Simulation summary

ordered CdSn0.5Ge0.5P2 [I-4] was studied in PBEsol, with HSE06's band energies, where its electron weighted mobility μw (mobility × DOS mass^(3/2)) equals 130 cm²/Vs and its mobility of electrons along the unique axis c of a uniaxial crystal equals 4300 cm²/Vs.
Within r2SCAN+U+rVV10, Mn3F8 [Cc] is found to have a rigidity modulus of 16.0 GPa, an E of 40.7 GPa, a Poisson's ratio ν of 0.27, a density ρ of 3.66 g/cm3, a bulk modulus of 20.7 GPa and a universal anisotropy factor AU of 3.6.
Within r2SCAN + SOC, CoNiPd6 [P4/mmm] is found to have a net spin magnetization of 0.53 T.
Ti2MoFe4Sn [P4/mmm] (double counting: fixed, bands: pbesol, kelvin: 600) was studied in PBEsol+DMFT at 600 K with a fixed double counting, where its magnetic-ion share of the DMFT DOS at the gap edge where that share is smaller (0 if gapless or if a wide band sets the gap) equals 0.00 %.
Within DFT-r2SCAN, ordered Sc3AsTe1.5Se0.5 [C2/m] is found to have a rigidity modulus of 49.4 GPa, an E of 122 GPa, a Poisson's ratio ν of 0.24, a density ρ of 5.32 g/cm3, a bulk modulus of 76.8 GPa and a universal anisotropy factor AU of 0.57.
Within DFT-r2SCAN, PrYCr4Si4 [P4/mmm] is found to have a decomposition energy (negative if stable) of 5 meV per atom and a DOS at the Fermi level of 0.43 per eV per atom.
BaCoN3 [C2/m] was studied in r2SCAN and HSE06, where its wavenumber of the most intense infrared band equals 1805 1/cm, its integrated molar absorption coefficient of the strongest IR band equals 8343 km/mol, its total intensity of the IR-active modes equals 9188 km/mol and its wavenumber of the highest-lying longitudinal polar phonon equals 1932 1/cm.
Within r2SCAN+rVV10, C5H6ClN3O [Pnma] is found to have an electron effective mass of 5.80 m_0.
Within r2SCAN+rVV10 with HSE06 band edges, a Sr-on-Cs substitution in CsNaTe [P4/nmm] (in the growth that favours it most) is found to have a formation energy (EF = Eg/2) of 0.07 eV.
MnIn2SnO6 [R3] was studied in DFT-PBEsol, where its a equals 5.439 Å and its length of lattice vector c equals 14.40 Å.
MoRh8 [I4/mmm] (-3% biaxial strain in the (001) plane) was studied in SCAN, where its D(E) averaged from about 0.2 eV below to about 0.2 eV above EF equals 0.957 states/eV per atom.
NiPdSi2 [P21/m] was studied in DFT-r2SCAN, where its reflectance at 450 nm equals 49 %, its reflectance at 550 nm equals 48 %, its reflectance at 633 nm equals 48 % and its reflectance at 650 nm equals 48 %.
HgZn2S3 [Fdd2] was studied in DFT-r2SCAN, where its wavenumber of the most intense infrared band equals 239 1/cm, its integrated molar absorption coefficient of the strongest IR band equals 510 km/mol, its total intensity of the IR-active modes equals 1837 km/mol and its wavenumber of the highest-lying longitudinal polar phonon equals 338 1/cm.
a film of tetragonal Hf2Ge(112) on face-centered cubic Pt(111) was studied in r2SCAN+rVV10, where its work of interfacial separation equals 5.87 J m-2, its shortest nearest-neighbor distance across the interface equals 2.41 Å and its contact potential difference (CPD) equals -2.53 eV.
MoCo3 [I4/mmm] was studied in DFT-PBEsol, where its ΔEf equals -0.03 eV atom⁻¹. Experiment gives MoCo3 (P63/mmc) a formation enthalpy of -21.2 kJ/mol (298 K, solid-electrolyte emf data).
Within r2SCAN with HSE06 band edges, a N-on-S substitution in HP2-SiS2 [P21/c] (site 4e at 0.41 0.14 0.58) is found to have an unpaired-spin count for q = +1 of 0.00, an unpaired-spin count for q = 0 of 1 and an unpaired-spin count for q = -1 of 0.00.
Within PET-OMat-S (machine-learned potential), Ru3Co4Sn2 [P-3m1] (remark: not the ground state) is found to have a c44 of 35.95 GPa, a ν (Hill average) of 0.382, a longitudinal wave velocity of the polycrystalline aggregate of 4.858 km s⁻¹, a transverse acoustic velocity vT in polycrystalline form of 2.120 km s⁻¹ and a Debye temperature from elastic constants of 295.3 K.
an In0.9375Al0.0625As/In0.9375Al0.0625As0.625P0.375 heterostructure on InAs0.5625P0.4375(001) was studied in HSE06 + SOC, where its electron barrier from In0.9375Al0.0625As into In0.9375Al0.0625As0.625P0.375 equals 0.171 eV, its hole barrier from In0.9375Al0.0625As into In0.9375Al0.0625As0.625P0.375 equals 0.174 eV, its theoretical band gap Eg of In0.9375Al0.0625As equals 0.447 eV and its theoretical band gap Eg of In0.9375Al0.0625As0.625P0.375 equals 0.792 eV.
CrSnTaO6 [P-31c] was studied in r2SCAN+U, where its ⟨q_Bader⟩(Cr) equals 1.97 e, its ⟨q_Bader⟩(Sn) equals 2.55 e, its ⟨q_Bader⟩(Ta) equals 3.01 e and its ⟨q_Bader⟩(O) equals -1.25 e.
Sr3MnNb2O9 [P-3m1] was studied in r2SCAN+U, where its electron effective mass equals 1.10 m_0.
Within DFT-r2SCAN, CoNi [P-6m2] is found to have a rigidity modulus of 101 GPa, an E of 263 GPa, a Poisson's ratio ν of 0.31, a density ρ of 9.22 g/cm3 and a universal anisotropy factor AU of 0.20. As measured, CoNi (fcc, Fm-3m) has a shear modulus of 69.6 GPa and a Young's modulus of 183.4 GPa (tensile test).
The (010) surface of Cd3Te2Se [Cc] (ending in Cd2TeSe over Cd, from the bulk band edges) was studied in r2SCAN+rVV10, where its surface EA equals 4.58 eV.
Within DFT-r2SCAN, a (010)-oriented triclinic WO3 surface (terminated by 2 O, with W2O4 beneath, from the bulk band edges) is found to have a surface EA of 6.03 eV. When WO3 (P21/c) is measured, the surface electron affinity is 6.4 eV.
K3Fe2O4 [Fdd2] was studied in r2SCAN+U, where its ∂Eg/∂p equals 34.9 meV/GPa, its theoretical band gap volume deformation potential equals -2.34 eV, its theoretical direct band gap deformation potential ∂Eg,dir/∂ln V equals -2.36 eV, its d ln μ/d ln V of the magnetic moment μ equals 0.12 and its bulk modulus equals 67.0 GPa.
a (10-13)-oriented Sc2OS surface [P63/mmc] was studied in r2SCAN+rVV10, where its surface energy per unit area equals 1.28 J m-2.
Sr2HfO4 [Pbam] (-3% biaxial strain in the (001) plane) was studied in vdW-DF3-opt1, where its strain energy per atom equals 21.73 meV per atom and its mean biaxial stress (tension positive) equals -8.005 GPa.
ordered Ga0.2Al0.8P [I-4m2] was studied in SCAN0, where its theoretical minimum vertical band gap equals 3.267 eV.
Within DFT-r2SCAN, TaPd2Pt [I4/mmm] is found to have a ΔEf of -0.59 eV atom⁻¹.
CSe2 [C2221] was studied in DFT-r2SCAN, where its density ρ equals 4.483 g/cm3, its mean nearest-neighbour (NN) spacing equals 1.994 Å, its a equals 5.156 Å, its b lattice parameter equals 9.979 Å, its length of lattice vector c equals 9.789 Å and its mean distance between the carbon site and the 4 closest atoms equals 2.012 Å.
TiCu5 [F-43m] was studied in DFT-r2SCAN, where its density ρ equals 8.12 g/cm3, its decomposition energy (negative if stable) equals 58 meV per atom, its cohesive energy Ec equals 4.04 eV atom⁻¹ and its DOS at the Fermi level equals 0.84 per eV per atom.
ZnInGaSe2S2 [C2] was studied in DFT-r2SCAN, where its elastic stiffness C44 equals 35.0 GPa, its elastic stiffness C55 equals 15.6 GPa, its elastic stiffness C66 equals 33.3 GPa, its elastic stiffness C15 equals -0.4 GPa, its elastic stiffness C25 equals 0.1 GPa and its elastic stiffness C35 equals 0.9 GPa.
Within r2SCAN+rVV10, C5H6N2O2S [P-1] is found to have a hole effective mass at 23° from [11−1] of 4.5 m_0, an effective hole mass along a direction 19° from the a axis of 5.6 m_0 and a hole effective mass at 7° from [111] of 11 m_0.